Computed values

Within r2SCAN+U shifted to the HSE06 gap, BiNi₂FeO₆ (space group No. 146) is found to have a theoretical onset above band gap of 0.44 eV, an onset of direct absorption at 10 per μm of 2.74 eV, a direct absorption at 589 nm of 0.45 per μm and an efficiency of an ideal solar cell 0.5 μm thick by direct absorption of 15.6 %. Within PBEsol, CsKNb₂O₆ (space group No. 160) (remark: doubtful: the cell is unstable against strain in DFT) is found to have an elastic constant C11 of 187.7 GPa, an elastic constant C12 of 64.82 GPa, an elastic constant C13 of 33.42 GPa, an elastic constant C33 of 192.2 GPa and an elastic constant C44 of 19.42 GPa. Within r2SCAN, a small hole polaron in beta-zinc pyrophosphate (space group No. 12) is found to have a trapping energy of 0.65 eV, a level above valence band of 2.44 eV and a distortion energy of 1.79 eV. VCo₂Pt₂ (space group No. 63) was studied in r2SCAN, where its electrons per atom (filled shells, V 3d) equals 3.8, its band centre from the Fermi level (filled shells, V 3d) equals -2.52 eV, its electrons per atom (filled shells, Co 3d) equals 7.7, its band centre from the Fermi level (filled shells, Co 3d) equals -2.57 eV, its electrons per atom (filled shells, Pt 5d) equals 9.0 and its band centre from the Fermi level (filled shells, Pt 5d) equals -4.16 eV. CaAsN (space group No. 11) was studied in r2SCAN, where its sunlight absorbed by an opaque piece equals 65 %, its daylight through a 10 nm film equals 41 %, its width of hyperbolic range equals 0.00 eV and its mean interband ε2 from 800 to 2500 nm equals 6.2. Nb₁₄VMo (space group No. 123) was studied in r2SCAN, where its bulk modulus equals 174 GPa. Mg₃Sb₂ (magnesium antimonide) (space group No. 12) (temperature: 300) was studied in Boltzmann equation in PET-MAD, on a structure that the potential relaxed and DFT didn't, where its mean lattice thermal conductivity at 300 K by the Boltzmann equation in a learned potential equals 0.60 W/(m K), its lattice thermal conductivity in its best direction at 300 K by the Boltzmann equation in a learned potential equals 0.65 W/(m K), its lattice thermal conductivity in its worst direction at 300 K by the Boltzmann equation in a learned potential equals 0.53 W/(m K), its ratio of the best direction's lattice thermal conductivity to the worst's at 300 K by the Boltzmann equation in a learned potential equals 1.23, its mean lattice thermal conductivity with one isotope of each element at 300 K by the Boltzmann equation in a learned potential equals 0.61 W/(m K) and its mean width of the phonons, as a share of their frequency, at 300 K by the Boltzmann equation in a learned potential equals 4.92 %. Measurements on Mg3Sb2 (P-3m1) find a thermal conductivity of 2.08 W/(m K) (295 K). amorphous Ta0.7Si0.3O2.01N0.22 on GaN was studied in r2SCAN with hybrid band edges (remark: a learned potential made the glass), where its hole barrier equals 0.80 eV. Within r2SCAN, Ca₃Pt₂Ge₃ (space group No. 63) is found to have an interband ε2 (0.5 eV) of 46, an interband ε2 (0.75 eV) of 25, an interband ε2 (1 eV) of 26, an interband ε2 (1.25 eV) of 18, an interband ε2 (1.5 eV) of 12 and an interband ε2 (2 eV) of 12. Mn₂Pd₅In (space group No. 55) was studied in r2SCAN, where its shear modulus equals 57 GPa and its Young's modulus equals 152 GPa. Within r2SCAN, the (001) β′-molybdenum trioxide surface is found to have an adsorption energy of H2O by r2SCAN of -0.86 eV. glassy 41Al₂O₃·29.9Li₂O·29.1SiO₂ was studied in r2SCAN+rVV10 (remark: a learned potential made the glass), where its harmonic heat capacity (500 K) equals 1.16 J/(g K) and its harmonic heat capacity (600 K) equals 1.22 J/(g K). Within r2SCAN+rVV10, C₁₄H₁₄N₈NiO₂ (space group No. 14) is found to have an electrons per atom (filled shells, N 2p) of 3.3, a band centre from the valence band top (filled shells, N 2p) of -4.98 eV, an electrons per atom (filled shells, H 1s) of 0.7 and a band centre from the valence band top (filled shells, H 1s) of -6.05 eV. Within r2SCAN, stillwellite-type barium borophosphate is found to have a bulk modulus of 89 GPa. Within r2SCAN, Sr₄Ti₃Nb₂O₁₅ (space group No. 166) is found to have an electron density of states mass of 1.7 m_e, an effective density of conduction states at 300 K of 5.5e+19 per cm³, a distance to the next conduction band of 0.00 eV, a hole mass of 2.3 m_e, a hole density of states mass of 4.4 m_e and an effective density of valence states at 300 K of 2.3e+20 per cm³. Within r2SCAN+rVV10 with HSE06 band edges, a silicon interstitial (Siᵢ) in SiSe₂ (silicon diselenide) (space group No. 14) is found to have a transition level above valence band (-1/-2) of 2.81 eV and a transition level below conduction band (-1/-2) of 0.44 eV. the NiAl(110)/Al₂O₃(112̄0) (corundum type) interface was studied in r2SCAN+rVV10 (remark: this method failed a lab check: a work of adhesion's change between two substrates), where its work of separation equals 1.42 J/m², its work of adhesion (at most twice the metal's surface energy) equals 1.42 J/m² and its contact angle equals 107 degrees. Within HSE06, aluminum-site silicon (Si_Al) in InAlO₃ (space group No. 194) is found to have a transition level above valence band (+1/0) of 4.01 eV and a transition level below conduction band (+1/0) of 0.04 eV. Pd12Cu6In (space group R-3) was studied in r2SCAN, where its volume equals 14.2 Å³/atom. Within HSE06 + SOC, CB electrons in ZnTiF₆ (zinc hexafluorotitanate) (space group No. 148) (remark: The electrons are so heavy that they may hop rather than move in bands, which the calculation assumes) is found to have a Seebeck coefficient at 600 K (doping 1e+18 per cm³) of -893 μV/K, a Seebeck coefficient at 600 K (doping 1e+19 per cm³) of -694 μV/K, a Seebeck coefficient at 600 K (doping 1e+20 per cm³) of -496 μV/K and a Seebeck coefficient at 600 K (doping 1e+21 per cm³) of -297 μV/K. Within DD-r2SCANH, β-beryllium nitride ((0001) in-plane biaxial strain of +3%) is found to have a theoretical smallest direct gap of 6.762 eV. In the lab, Be3N2 (Ia-3) shows a band gap of 3.8 eV (film, ellipsometry). K₃Pm₂SmTe₆ (space group No. 12) was studied in r2SCAN+rVV10 (remark: 4f levels left out), where its energy above hull equals 0.0 meV/atom, its density equals 5.04 g/cm³ and its formation energy with spin-orbit coupling equals -1.660 eV/atom. Within r2SCAN, Sc₃HfRh₂ (space group No. 26) is found to have a states at Fermi level with spin-orbit coupling of 0.87 per eV per atom and a cohesive energy with spin-orbit coupling of 5.43 eV/atom. Within r2SCAN, Sr₂Fe₃O₃Se₂ (space group No. 55) (temp. 300 K) is found to have a cubic forces at classical thermal displacements percent of harmonic of 20, a four phonon percent of heat carrying phonons scattering of 16 and a tunnelling percent of conductivity of 15.